At the PBEsol level, TaCrC in #156 shows a DOS near E$_F$ (about ±0.2 eV) of 0.433 states/eV per atom, an average Fermi velocity of 3.951 10⁵ m/s, a Hill shear modulus of 145.5 GPa, an E$_{Hill}$ of 367.5 GPa, a C$_{11}$ of 503.4 GPa and a C$_{12}$ of 133.1 GPa.

According to r2SCAN, Mg$_5$CuZn in #123 has an interband contribution to ε$_2$ at 0.5 eV of 91, an interband contribution to ε$_2$ at 0.75 eV of 30, an interband contribution to ε$_2$ at 1 eV of 17, an interband contribution to ε$_2$ at 1.25 eV of 22, an interband contribution to ε$_2$ at 1.5 eV of 30 and an interband contribution to ε$_2$ at 2 eV of 24.

At the HSE06 + SOC level, electrons in K2Ni3S4 in Fddd shows a thermoelectric power at 600 K and a carrier density of 1e+18 cm⁻³ of -732 uV/K, a thermoelectric power at 600 K and a carrier density of 1e+19 cm⁻³ of -534 uV/K, a thermoelectric power at 600 K and a carrier density of 1e+20 cm⁻³ of -336 uV/K and a thermoelectric power at 600 K and a carrier density of 1e+21 cm⁻³ of -142 uV/K.

At the r2SCAN+U level, Al9CrO12(BO3)2 in P1 shows a shear modulus G of 83.5 GPa, an elastic modulus of 216 GPa, a Poisson's ratio of 0.29, a crystal density of 3.02 g/cm^3, a bulk modulus under hydrostatic loading of 171 GPa and a universal anisotropy of 0.19.

According to HSE06, Ba$_7$AgGa$_5$Se$_{15}$ in #159 has a theoretical E$_g$ of 3.0 eV.

At the r2SCAN+rVV10 level, Zr$_2$As$_5$ in #63 shows an unscreened Drude plasma frequency ħω_p of 4.06 eV, a minimum Drude plasma frequency over polarization directions of 1.17 eV, an energy of the lowest plasmon mode of 18.75 eV, a solar absorptance of an opaque sample of 41 %, a T$_{vis}$ of a 10 nm film of 27 % and a hyperbolic bandwidth of 0.49 eV.

According to r2SCAN with HSE06 band edges, a substitutional antimony impurity at the tin site in CaSnF$_6$ in #148 has a (+/0) CTL above the VBM of 5.63 eV, a (+/0) CTL below the CBM of 2.52 eV, a (0/−) CTL above the VBM of 6.03 eV and a (0/−) CTL below the CBM of 2.12 eV.

According to PBEsol, WAlO$_4$ in #65 (under uniaxial strain of -4.5% in the [001] direction) has a lowest zone-center optical phonon frequency (negative if imaginary) of 139.4 1/cm.

At the r2SCAN+rVV10 level, Mo$_2$TeSe$_3$ in #156 shows an energy above the ground-state hull of 21 meV/atom, a cohesive energy of the solid of 4.39 eV per atom, a crystal density of 7.06 g/cm^3 and a formation energy E$_f$ calculated with spin–orbit coupling (SOC) of -0.617 eV per atom.

According to r2SCAN, Ba$_4$SrIn$_5$Sn in #187 has a worst-axis ρ$_{0λ}$ of 81.4 ×10⁻¹⁶ Ω m².

At the r2SCAN+rVV10 shifted to the HSE06 gap level, Sr2GaSiP in P21/m shows a theoretical absorption onset energy minus bandgap of 0.69 eV, an energy at which direct absorption first reaches 10 per micrometre of 1.25 eV, a direct absorption coefficient at 589 nm of 35 per μm and an ideal solar conversion efficiency of a 0.5 micron thick PV cell without phonon-assisted absorption of 7.2 %.

At the r2SCAN level, SrLa$_3$O$_4$Se$_3$ in #38 shows an intensity reflection coefficient at 450 nm of 26 %, an intensity reflection coefficient at 550 nm of 32 %, an intensity reflection coefficient at 633 nm of 33 % and an intensity reflection coefficient at 650 nm of 33 %.

At the HSE06 level, the carbon–phosphorus complex (C$_{\mathrm{Si}}$–P$_{\mathrm{Si}}$) in alpha-quartz silica shows a pair binding energy for Fermi energy at the valence band edge (> 0 is attractive) of -0.41 eV, a pair binding energy for Fermi energy at mid-gap (> 0 is attractive) of 0.39 eV and a pair binding energy for neutral defects (> 0 is attractive) of 1.30 eV.

At the B3LYP level, orthorhombic CsPbBr3 in Pnma shows a V/N of 43 Å³/atom. In experiments on it, the volume is 39.83 Å³/atom (diffraction).

According to r2SCAN, Li4Sr3Si2N6 in C2/m (at 600 K) has a frequency at 50% cumulative lattice thermal conductivity for 100 nm grains of 93 1/cm and a frequency at 90% cumulative lattice thermal conductivity for 100 nm grains of 565 1/cm.

According to r2SCAN+U, Ni$_2$MnTi$_3$(PO$_4$)$_6$ in #146 has a volume scaling exponent of the magnetic moment of 0.00 and a bulk modulus under hydrostatic loading of 132 GPa.